r2SCAN+rVV10 run on CuMg2I5 (Cmcm) finished: energy separation to the next band at the valence band maximum = 0.02 eV, minimum energy separation to the next conduction band for states near the CBM = 0.15 eV, minimum energy spacing between the highest and second-highest valence bands near the band edge = 0.00 eV, minimum in-plane hole mass m_h* = 0.55 m_e, maximum-to-minimum intralayer m_h* ratio = 52.8
DFT (PBE) run on rhombohedral AgAsS2 (No. 166) finished: average volume per atom = 19 A^3/atom; vs lab value: AgAsS2 (R-3): volume = 21.44 Å³/atom (diffraction)
DD-RSH-CAM with spin-orbit coupling run on ZnIn2Te4 (I-4) finished: computed energy by which the lowest direct gap exceeds the band gap with the DD-RSH-CAM functional = 0.00 eV
DFT (PBEsol) run on LaIrSi3 (I4mm) finished: electron-phonon resistivity at 300 K = 25 micro-ohm cm
r2SCAN+rVV10 run on tetragonal BrF2KPb (No. 107) finished: average volume per atom = 22 A^3/atom
DFT (r2SCAN) run on Rb2MnCl6 (Fm-3m) finished: density ρ = 3.00 g/cm³, E_coh per atom = 3.14 eV/atom
PBEsol with the coupling to phonons run on hexagonal Hf6Pb2Ru (No. 189) finished: Sommerfeld coefficient = 29.77 mJ/(mol K²)
r2SCAN+rVV10 run on ZnHCl (P212121) finished: magnetic moment per atom = 0.0 Bohr magnetons per atom